Computed values

We ran B3PW91 on ordered GaP0.5As0.5 (Pmc2_1, no. 26) and found that its computed electronic band gap is 2.14 eV. In experiments on GaP0.5As0.5 (alloy, F-43m), the band gap is 2.0 eV (300 K).

We ran HSE06+D3(BJ) on SnKFI2 (P2_1/m, no. 11) (+1.5% equibiaxial strain in (001)) and found that its computed electronic band gap is 3.11 eV.

When Ga2O3 (Pbcn, no. 60) (-2% [001] uniaxial strain) is calculated with DD-r2SCANH, the computed electronic band gap is 5.47 eV. Measurements on unstrained Ga2O3 (C2/m) find a band gap of 4.9 eV (bulk).

We ran HSE06 on In2CdO4 (R3m, no. 160) (lattice fixed to that of CdGa2O4) and found that its computed electronic band gap is 2.56 eV.

We ran HSE06 on SiO2 (Cc, no. 9) and found that its computed electronic band gap is 7.42 eV. In the lab, SiO2 (amorphous) shows a band gap of 8.9 eV (approximate).

We ran optPBE-vdW on Ir2Cu2Ni (R-3m) and found that its computed electronic band gap is 0.00 eV.

We ran DD-r2SCANH with spin-orbit coupling on CsRb5Te3 (Pnma) and found that its computed electronic band gap is 3.36 eV.

When RhF4 (Fdd2, no. 43) is calculated with HSE06, the computed electronic band gap is 1.88 eV.